When cubic BaF2 is calculated with r2SCAN, the cell volume per atom is 19.8 Å3/atom. Experiment gives it a volume of 19.86 Å³/atom (diffraction). We ran AM05 on HfZr2GeO8 (I-42m) and found that its energy of mixing ΔE_mix (reference states: Zr3GeO8 and Hf3GeO8, both in space group I-42m) is -0.859 meV per atom.